DFT results

According to r2SCAN+rVV10, BiPbBr5 (space group P2_1/m) has a ΔHf of -0.88 eV atom⁻¹.

At the r2SCAN level, SnAlMg30O32 (space group P4/mmm) shows a me* (∥ ab) of 1.2 mₑ and a me*[001] of 1.1 mₑ.

At the phonons at Γ and the response to a field (r2SCAN) level, ordered Mg0.5Hg0.5Te (space group I-42d) (temperature: 900, bands: hse06, carriers: electrons, doping: 19) shows a static relative permittivity supplied to AMSET of 13.2 and an effective polar phonon energy of 13 meV.

At the DD-RSH-CAM level, B_N in beta-Si3N4 (space group P6_3/m) (Wyckoff 2c, x = 1/3, y = 2/3, z = 0.25) shows a (-1/-2) CTL above the VBM of 5.63 eV and a (-1/-2) CTL below the CBM of 1.28 eV.

According to r2SCAN+rVV10, FeLa2C (space group Immm) has a maximum integrated spin magnetization within an atomic sphere of 2.11 μ_B.

According to r2SCAN and PBEsol+U, Zn4MnSe4S (space group Imm2) has an elastic stiffness C11 of 108 GPa, an elastic stiffness C12 of 32.3 GPa, an elastic stiffness C13 of 53.8 GPa, an elastic stiffness C22 of 107 GPa, an elastic stiffness C23 of 53.5 GPa and an elastic stiffness C33 of 87.7 GPa.

At the r2SCAN+rVV10 level, Al2Ni3ZnHf2 (space group P-4m2) shows an atomic volume of 14.1 A^3/atom.

At the r2SCAN+rVV10 level, TlKB2Br8 (space group R-3) shows an energy above the convex hull of 6 meV per atom, an E_coh of 3.19 eV atom⁻¹, a ρ_calc of 4.24 g/cm³ and a SOC-corrected formation energy of -0.859 eV atom⁻¹.

At the AM05 level, V2Nb2Ti3N7 (space group R3m) (external pressure of 10 GPa) shows a near-Fermi-level density of states (DOS, window half-width ≈ 0.4 eV) of 0.552 states/eV per atom.

At the PBEsol level, CaCdPH (space group R-3m) (on the lattice of CaZnPH) shows a C33 of 106.7 GPa, a C44 of 54.06 GPa, a Poisson's ratio (Voigt–Reuss–Hill average) of 0.281, an isotropic aggregate VP of 5.666 km/s, an aggregate shear-wave velocity VS of 3.127 km/s and an elastic-constant Debye temperature TD of 410.4 K.

According to r2SCAN, PtCs2C2 (space group P-3m1) (remark: without LO-TO splitting) has a highest phonon wavenumber at q = 0 (without LO–TO splitting) of 1842 cm-1. When it is measured, the highest zone-centre phonon is 1835 cm⁻¹ (powder, Raman).

According to PBEsol, Al2In2PAs3 (space group P3m1) has an atomic volume of 24.8 A^3/atom.

At the r2SCAN level, AlVB (space group Cmcm) shows a Drude plasma energy ħΩ_p of 3.97 eV, an RMS Fermi velocity of 3.52 ×10⁵ m/s, a resistivity–mean free path product (ρλ) of 12.9 ×10⁻¹⁶ Ω m², a plasma frequency along the direction where it is lowest of 1.88 eV, a maximum Drude plasma frequency of 5.32 eV and a figure of merit ρλ along the optimal transport axis of 7.62 ×10⁻¹⁶ Ω m².

At the r2SCAN+rVV10 level, Rb2Li3I5 (space group C2/m) shows an energy above the convex hull of 1 meV per atom, an E_coh of 2.89 eV atom⁻¹, a ρ_calc of 3.88 g/cm³ and a SOC-corrected formation energy of -1.496 eV atom⁻¹.

According to SevenNet-l3i5 (machine-learned potential), TlK2AsF6 (space group R3) has an atomic volume of 19.8 A^3/atom.

At the r2SCAN+U level, AgCu3Mn4O12 (space group Im-3) shows an unscreened Drude ħω_p of 1.49 eV, an energy of the lowest plasmon mode of 0.51 eV, a width of the transparent window on the high-energy side of the plasmon of 0.00 eV, a fraction of incident sunlight absorbed by an opaque specimen of 70 %, a daylight transmission at 10 nm thickness of 51 % and an absorptive part ε2 of the interband dielectric function averaged from 800 to 2500 nm of 3.4.

At the HSE06 + spin-orbit coupling level, CB electrons in Mo3WSe4S4 (space group P3m1) shows a S (300 K, doping 1e+18 cm⁻³) of -456 μV/K, a S (300 K, doping 1e+19 cm⁻³) of -258 μV/K, a S (300 K, doping 1e+20 cm⁻³) of -77 μV/K and a S (300 K, doping 1e+21 cm⁻³) of -31 μV/K.

According to PET-OMAD-S (machine-learned potential), SbAl7As8 (space group Pmm2) has a ΔHf of -0.29 eV atom⁻¹.

At the r2SCAN level, ZrMgSb (space group P4/nmm) shows a partial DOS of Zr 4d states at EF per eV and Zr atom of 0.61, a partial DOS of Sb 5s states at EF per eV and Sb atom of 0.001 and a partial DOS of Sb 5p states at EF per eV and Sb atom of 0.041.

At the r2SCAN+U level, the (311) face of spinel Rh2MnO4 shows a surface formation energy of 1.73 J/m2.

At the HSE06 level, MgPr2GeO6 (space group R-3) (remark: 4f moments left out) shows a magnetic moment of 0.00 μB/atom.

According to r2SCAN with HSE06 band edges, a vanadium atom occupying a palladium lattice site in PdNa2O2 (space group Immm) has a (+1/0) CTL above the VBM of 1.73 eV and a (+1/0) CTL below the CBM of 1.38 eV.

According to r2SCAN, CaSiB2O6 (space group R-3) has a frequency of the highest polar LO mode of 1439 cm-1.

At the r2SCAN level, Ba2Pt4In3Bi (space group P-4m2) shows a resistivity–mean free path product along the worst axis of 77.9 ×10⁻¹⁶ Ω m².

According to r2SCAN, In2Au5Sr (space group Immm) has an atomic volume of 22.6 A^3/atom.

At the r2SCAN level, Al4Au2Sr3 (space group C2/m) shows an atomic volume of 26.3 A^3/atom.

According to r2SCAN, NiPd3Au2Zn2 (space group Fmmm) has a mean separation ⟨d⟩ between palladium and its 12 closest neighbors of 2.750 Å.

At the PBEsol level, Mo4TiNb (space group Cmm2) shows a K0 of 229 GPa.

At the LDA level, Al3InP3Sb (space group P3m1) shows a directionally averaged hole effective mass (harmonic mean) of 0.270 mₑ, an arithmetic mean of the Voigt and Reuss shear moduli of 36.36 GPa, an aggregate Young's modulus Y (VRH) of 93.64 GPa, a C11 of 126.2 GPa and a C12 of 50.71 GPa.

According to r2SCAN+U, Ca2BiCrO6 (space group P21/m) (at 600 K) has a lattice thermal conductivity along the a axis within a single 100 nm grain of 1.6 W/m·K, a κL ∥ b (within one 100 nm grain) of 2.0 W/m·K and a c-axis κph within one 100 nm crystallite of 1.8 W/m·K.

At the PBEsol level, AlIn3SbAs3 (space group Pmm2) shows an arithmetic mean of the Voigt and Reuss shear moduli of 26.35 GPa, an aggregate Young's modulus Y (VRH) of 68.07 GPa, a Poisson's ratio (Voigt–Reuss–Hill average) of 0.291, a HV (empirical estimate) of 3.980 GPa, an isotropic aggregate VP of 4.126 km/s and an aggregate shear-wave velocity VS of 2.238 km/s.

At the r2SCAN+U level, Mn12O5F19 (space group P1) shows a spontaneous magnetization of 1.48 T and a spin polarization P at the Fermi energy of 100 %.